DFT results

[r2SCAN+rVV10] SnAgBr₃ (P2₁/m): ⟨q_Bader⟩(Ag) = 0.53 e, ⟨q_Bader⟩(Sn) = 1.17 e, ⟨q_Bader⟩(Br) = -0.57 e
[r2SCAN with HSE06 band edges] ZnCN₂ (I4̄2d), N vacancy (VN): transition level ε(0/+) measured from the VBM = 3.15 eV, transition level ε(0/+) measured down from the CBM = 1.75 eV, transition level ε(-/0) measured from the VBM = 3.31 eV, transition level ε(-/0) measured down from the CBM = 1.59 eV, transition level ε(2-/-) measured from the VBM = 4.75 eV, transition level ε(2-/-) measured down from the CBM = 0.15 eV
[r2SCAN+rVV10 with HSE06 band edges] alpha-GeTe (R3m), interstitial H, in the growth that favours it most: defect formation enthalpy with the Fermi energy at midgap = 1.77 eV
[HSE] BIBO (BiB₃O₆): optical permittivity ε_opt = 3.08, min. optical phonon freq. (Γ point) = 123 cm^-1, highest phonon frequency at Γ with the non-analytical term correction = 1553 cm^-1; vs lab value: electronic permittivity = 2.9 (monoclinic, single crystal, along b, 300 K, polarized IR reflectivity)